Computed values

Crystal  Space group  Case  Method  γ_el [mJ/(mol K²)]  experimental value
AlMn2  #189  -  PBEsol+DMFT  44.76  -
AuCLa2Rh  #123  -  PBEsol+DMFT  5.310  -
C2LaNi  #38  -  PBEsol+DMFT  5.108  Sommerfeld coefficient 7.72 mJ/(mol K²) (from 3.5 to 20 K, from the heat capacity, on a polycrystal)
SrPdP  I41md  -1% uniaxial strain along [100]  PBEsol+DMFT  2.889  -
Cu5NiPt4  #123  under biaxial strain of +1% in the (001) plane  PBEsol+DMFT  27.78  -
C4CrHfTi2  #12  -  PBEsol+DMFT  21.032  -
Co3LaRh2  #65  -  PBEsol+DMFT  76.20  -
LaPd2  #227  -  PBEsol+DMFT  1.899  -
F2RuY2  #139  (100)-oriented surface, slab thickness = 3.5 Å  PBEsol+DMFT  3.370  -
VSCl  C2/m  -1.6% uniaxial strain along [010]  PBEsol+DMFT  11.838  -
HfMo3N4  #221  -  PBEsol+DMFT  17.328  -
NiO4V  #12  (001)-oriented surface, slab thickness = 18.0 Å  PBEsol+DMFT  13.470  -
AgAl3CoNi  #139  -  PBEsol+DMFT  9.960  -
Mn6SiGeC2  I-42m  +1% biaxial strain in the (001) plane  PBEsol+DMFT  211.2  -
P4V  #15  under biaxial strain of +1.5% in the (100) plane  PBEsol+DMFT  10.310  -
Au3Pd2In  P-6m2  -  PBEsol+DMFT  4.530  -